DFT results

Ag2Zn2Ga5 (P-1) / DFT (r2SCAN) / colour CIELAB (L*): 90 / colour CIELAB (a*): 0.00 / colour CIELAB (b*): -1 / colour CIELAB (C*): 1
Sr$_{5}$Pa$_{5}$O$_{18}$ (P$\bar{1}$, #2) / DFT (r2SCAN) / magnetisation: 0.026 T / spin polarisation at Fermi level: -71 %
Na$_{5}$CoH$_{8}$ (Cmmm, #65) / DFT (r2SCAN) / electron mass (along b): 0.86 m_e / electron mass (along c): 0.88 m_e / electron mass (along a): 1.0 m_e
SrCa$_{3}$Te$_{4}$ (Cmmm, #65), vacancy on the calcium sublattice, site 4f at 0.25 0.25 0.5, in the growth that favours it most / r2SCAN+rVV10 with HSE06 band edges / formation energy with Fermi level at valence band top (charge +2): 1.69 eV / formation energy with Fermi level at valence band top (charge -1): 2.50 eV / formation energy with Fermi level at valence band top (charge -2): 2.98 eV
Ti$_{10}$Sn$_{3}$Bi$_{3}$ (P$\bar{6}$2m, #189), 119Sn Mössbauer parameters / DFT (r2SCAN) / isomer shift against CaSnO3 or SnO2 (Sn): 1.71 mm/s / quadrupole splitting (Sn): -1.23 mm/s / field gradient Vzz (Sn): 13.7 ×10²¹ V/m² / field gradient's asymmetry (Sn): 0.71
AlSiTe (R-3m) / hybrid DFT (HSE06) / magnetic moment: 0.0 μB/atom
KSn$_{2}$(PO$_{4}$)$_{3}$ (R$\bar{3}$c, #167) / DFT (r2SCAN) / mean Bader basin volume (K): 20.4 Å³ / mean Bader basin volume (Sn): 9.4 Å³ / mean Bader basin volume (P): 2.7 Å³ / mean Bader basin volume (O): 16.4 Å³
CO$_{2}$ (P4$_{2}$/mnm, #136), at 4 GPa / rVV10 / volume: 11 Å³/atom [lab value: CO2 (Pa-3) at ambient pressure: volume 14.82 Å³/atom (150 K, diffraction)]
rhombohedral WS$_{2}$, +2.4% uniaxial strain along [11-20] / rev-vdW-DF2 / lattice constant a: 3.180 Å / lattice constant c: 18.43 Å / density: 7.542 g/cm³ / mean distance to the nearest neighbour: 2.410 Å / shortest distance from W to its first shell of neighbours: 2.410 Å / longest distance from W to its first shell of neighbours: 2.430 Å [lab value: unstrained WS2 (3R, R3m): a = 3.149, c = 18.434 Å, density 7.73 g/cm³]
C9H11NOS (P-1) / r2SCAN+rVV10 / calculated band gap: 3.1 eV
C3H4FeO5 (Pc) / r2SCAN+U+rVV10 / Neel temperature: 13 K / mean field temperature: 32 K / Curie Weiss temperature: -30 K / magnon bandwidth: 4.2 meV / fastest magnon speed: 2.3 km/s
NiIr$_{3}$ (C2/m, #12) / DFT (r2SCAN) / log moment slope with log volume: 4.36 / hydrostatic bulk modulus: 319 GPa
Zr6PtSi2 (P-62m) / DFT (r2SCAN) / width of hyperbolic range: 0.00 eV / mean interband ε2 from 800 to 2500 nm: 38
P-3m1 ZrS2(0001) on P63/mmc Al5C3N(0001) / r2SCAN+rVV10 with HSE06 band edges / valence offset (film less substrate): -1.20 eV / conduction offset (film less substrate): -1.83 eV
YScO$_{3}$ (P6$_{3}$cm, #185), erbium incorporated on the yttrium sublattice, site 2a at 0 0 0, in the growth that favours it most / r2SCAN with HSE06 band edges / formation energy with Fermi level at valence band top (charge 0): 0.12 eV
Mn$_{12}$Zn$_{4}$CN$_{3}$ (P4/mmm, #123) / DFT (r2SCAN) / mean Bader basin volume (Mn): 11.8 Å³ / mean Bader basin volume (Zn): 16.7 Å³ / mean Bader basin volume (C): 10.3 Å³ / mean Bader basin volume (N): 9.7 Å³
marcasite-type RuAs$_{2}$ (Pnnm, #58) / r2SCAN + SOC (remark: The undoped crystal's own electrons and holes change the coefficient by 10 μV/K or more up to 10¹⁸ per cm³ at 600 K and up to 10²⁰ at 900 K, and the second set's often at heavier doping and lower temperature too. Those values hang on the gap, and on giving electrons and holes the same relaxation time. r2SCAN usually makes a gap too narrow. HSE06 gives these bands a gap of 0.97 eV) / undoped Seebeck coefficient (a, 300 K): 144 μV/K / undoped Seebeck coefficient (a, 600 K): 28 μV/K / undoped Seebeck coefficient (a, 900 K): -18 μV/K / undoped Seebeck coefficient (b, 300 K): 734 μV/K / undoped Seebeck coefficient (b, 600 K): 353 μV/K / undoped Seebeck coefficient (b, 900 K): 220 μV/K
Sr2RhHfO6 (C2/m) / DFT (r2SCAN) / mean spins with what they induce (Rh): 1 μB
Nb$_{4}$Ir$_{5}$Sb$_{5}$ (I$\bar{4}$, #82) / DFT (r2SCAN) / electrons per atom (filled shells, Nb 4d): 4.1 / band centre from the valence band top (filled shells, Nb 4d): -2.47 eV / electrons per atom (filled shells, Ir 5d): 8.0 / band centre from the valence band top (filled shells, Ir 5d): -3.06 eV / electrons per atom (filled shells, Sb 5s): 1.5 / band centre from the valence band top (filled shells, Sb 5s): -9.90 eV
Sr$_{3}$W$_{2}$N$_{6}$ (I4/mmm, #139) / DFT (r2SCAN) / plasma frequency: 2.15 eV / rms Fermi velocity: 5.14 ×10⁵ m/s / resistivity times mean free path: 66.1 ×10⁻¹⁶ Ω m² / lowest plasma frequency: 0.08 eV / highest plasma frequency: 2.63 eV / resistivity times mean free path along best axis: 44.1 ×10⁻¹⁶ Ω m²
Ba$_{2}$ZnPuS$_{5}$ (Cmc2$_{1}$, #36) / r2SCAN+rVV10 shifted to the HSE06 gap / calculated onset above band gap: 0.30 eV / onset of direct absorption at 10 per μm: 2.95 eV / direct absorption at 589 nm: 8.3 per μm / efficiency of an ideal solar cell 0.5 μm thick by direct absorption: 22.8 %
CuSc$_{2}$AsS$_{2}$ (I$\bar{4}$m2, #119) / r2SCAN+D3(BJ)+SOC / volume: 23 Å³/atom
K$_{2}$SeO$_{4}$ (Fddd, #70) / DFT (r2SCAN) / field gradient Vzz (K): -1.95 ×10²¹ V/m² / field gradient's asymmetry (K): 0.62 / quadrupole coupling size (K): 2.84 MHz / highest NQR line (K): 1.51 MHz / field gradient Vzz (Se): 0.76 ×10²¹ V/m² / field gradient's asymmetry (Se): 0.33
LiNdOSe (P4/nmm, #129) / DFT (r2SCAN) / hole mass (in the ab plane): 0.68 m_e / hole mass (along c): 1.6 m_e
WMo$_{2}$Te$_{6}$ (P$\bar{6}$m2, #187) / r2SCAN+rVV10 shifted to the HSE06 gap / refractive index at 589 nm (across c): 5.22 / refractive index at 589 nm (along c): 3.79
KDy$_{2}$Cl$_{7}$ (P2$_{1}$/c, #14) / r2SCAN+rVV10 / elastic constant (C46): -0.3 GPa
NbRuSi (Ima2, #46) / DFT (r2SCAN) / volume: 15 Å³/atom
K2SeI4 (I4/mmm), +2.25% shear strain between [001] and [110] / DD-r2SCANH / calculated smallest direct gap: 3.217 eV
Na$_{2}$GeSe$_{3}$ (P2$_{1}$/c, #14) / r2SCAN+rVV10 / elastic constant (C46): -1.0 GPa
Sr$_{3}$HfFe$_{2}$O$_{9}$ (P$\bar{3}$m1, #164), neutral vacancy on the strontium sublattice (site 2 of 2), 45-atom cell / PBEsol+DMFT / largest lasting moment of a d shell in the paramagnet: 4.351 μB / largest instantaneous moment of a d shell: 4.421 μB
Cu2O(SO4) (C2/m) / DFT (PBEsol) / spin moment of Cu: 0.48 μB [lab value: ordered moment 0.86 μB (monoclinic dolerophanite, for Cu, 1.5 K, neutron powder diffraction)]
YMgPt$_{6}$ (P4/mmm, #123) / DFT (r2SCAN) / interband ε2 (3 eV): 14 / interband ε2 (5 eV): 8.3